DFT results

1. Sm3ReO8 (P21/c): HSE06 (remark: 4f levels left out) computed smallest valence-to-conduction band separation at the same k-point 3.09 eV, computed energy gap including spin-orbit interaction 2.97 eV, computed Eg^dir (with SOC) 2.97 eV
2. La3Y2In (P-1, triclinic): r²SCAN EFG Vzz (In) -4.53 ×10²¹ V/m², EFG asymmetry parameter η at the In site 0.77, magnitude of the In quadrupole coupling constant 84.5 MHz, highest In NQR frequency 13.4 MHz
3. Na2CO3 (sodium carbonate) (P6_3/mmc, hexagonal): PBEsol V/N 12.3 A^3/atom [observed: Na2CO3 (C2/m): volume = 11.56 Å³/atom (295 K, diffraction)]
4. Fe3NiAl4 (P2/m, monoclinic): r²SCAN electron occupation of the 3d subshell per nickel atom 9.0, occupied Ni 3d band center relative to the Fermi level -2.39 eV, electron occupation of the 3d subshell per iron atom 7.0, occupied Fe 3d band center relative to the Fermi level -2.40 eV, electron occupation of the 3p subshell per aluminum atom 2.4, occupied Al 3p band center relative to the Fermi level -4.27 eV
5. V3SBr4Cl3 (Cm, monoclinic): r2SCAN+U+rVV10 mean Bader basin volume V_Bader of V 9.8 Å3, mean Bader basin volume V_Bader of S 27.1 Å3, mean Bader basin volume V_Bader of Br 31.1 Å3, mean Bader basin volume V_Bader of Cl 27.9 Å3
6. Ag5ScF8 (C2), holes: HSE06+SOC (remark: The holes are so heavy that they may hop rather than move in bands, which the calculation assumes) Seebeck coefficient at 900 K and a carrier concentration of 1e+18 cm⁻³ 854 μV/K, Seebeck coefficient at 900 K and a carrier concentration of 1e+19 cm⁻³ 656 μV/K, Seebeck coefficient at 900 K and a carrier concentration of 1e+20 cm⁻³ 458 μV/K, Seebeck coefficient at 900 K and a carrier concentration of 1e+21 cm⁻³ 260 μV/K
7. Pt6AuAl (P4/mmm, tetragonal): r²SCAN (ρλ)_max (worst transport axis) 7.75 ×10⁻¹⁶ Ω m²
8. SrCeAgSe3 (Cmcm, orthorhombic): r2SCAN+rVV10 mean Bader basin volume V_Bader of Ag 20.7 Å3, mean Bader basin volume V_Bader of Sr 20.0 Å3, mean Bader basin volume V_Bader of Ce 20.7 Å3, mean Bader basin volume V_Bader of Se 33.1 Å3
9. BaSr2O3 (P-3m1, trigonal), Sr-site Ni: r2SCAN with HSE06 band edges transition level ε(+/0) measured from the VBM 0.97 eV, donor ionization energy (+/0) 3.19 eV, acceptor ionization energy (0/-) 3.06 eV, transition level ε(0/-) measured down from the CBM 1.09 eV, transition level ε(-/2-) measured from the VBM 3.82 eV, transition level ε(-/2-) measured down from the CBM 0.33 eV
10. CaAl3Si (I4mm, tetragonal): r²SCAN (remark: metallic, and in good metals electrons carry most of the heat) B/G ratio 3.26, vl 6.03 km/s, transverse wave speed cT 2.82 km/s, average speed of sound 3.17 km/s, ΘD 348 K, lower limit of lattice thermal conductivity 0.88 W/(m K)
11. olivine LiScGeO4: r2SCAN+U bulk modulus B0 104 GPa
12. KRhH2Cl8 (P-1): HSE06 largest absolute integrated magnetization in any Rh atomic sphere 0.96 μB, largest absolute integrated magnetization in any Cl atomic sphere 0.13 μB
13. titanium lanthanum oxide glass (Ti0.92La0.08O1.96): r²SCAN (remark: a learned potential made the glass) total dielectric constant (electronic + ionic) 30.800
14. Ag2MgGeO4 (Pc, monoclinic): r²SCAN V/N 13.8 A^3/atom
15. silicon phosphorus titanium oxide glass (Si0.54P0.3Ti0.16O2.15): r2SCAN+rVV10 (remark: a learned potential made the glass) harmonic lattice specific heat CV at 100 K 0.266 kJ/(kg K), harmonic lattice specific heat CV at 150 K 0.411 kJ/(kg K), harmonic lattice specific heat CV at 200 K 0.532 kJ/(kg K), harmonic lattice specific heat CV at 250 K 0.633 kJ/(kg K), harmonic lattice specific heat CV at 300 K 0.717 kJ/(kg K), harmonic lattice specific heat CV at 400 K 0.844 kJ/(kg K)
16. Ag5Ga2Sn2 (P-1): r²SCAN EFG Vzz (Ga) -5.00 ×10²¹ V/m², EFG asymmetry parameter η at the Ga site 0.21, magnitude of the Ga quadrupole coupling constant 20.7 MHz, highest Ga NQR frequency 10.4 MHz, EFG Vzz (Sn) -11.6 ×10²¹ V/m², EFG asymmetry parameter η at the Sn site 0.18